Values from experiment

CePt2 (C15 Cu2Mg type, Fd-3m, 24 atoms per cell) | measured | unit cell volume 460.6 Å³, or 19.19 Å³ per atom
La(OH)3 (hexagonal, P63/m, 14 atoms per cell) | measured | unit cell volume 142.3 Å³, or 10.17 Å³ per atom
La (β, fcc, Fm-3m, 4 atoms per cell, 298 K) | measured | unit cell volume 149.5 Å³, or 37.37 Å³ per atom
KThCuS3 (Cmcm, 24 atoms per cell, single crystal, single-crystal X-ray diffraction) | measured | unit cell volume 594.2 Å³, or 24.76 Å³ per atom
HoCrO4 (I41/amd, 24 atoms per cell, diffraction) | measured | unit cell volume 317.1 Å³, or 13.21 Å³ per atom
MnB2 (P6/mmm, 3 atoms per cell, diffraction) | measured | unit cell volume 23.78 Å³, or 7.93 Å³ per atom
Sr2CuTeO6 (I4/m, 20 atoms per cell, diffraction) | measured | unit cell volume 249.7 Å³, or 12.49 Å³ per atom
SrTiO3 (cubic perovskite, Pm-3m, Z = 1) | measured | unit cell volume 59.18 Å³, or 11.84 Å³ per atom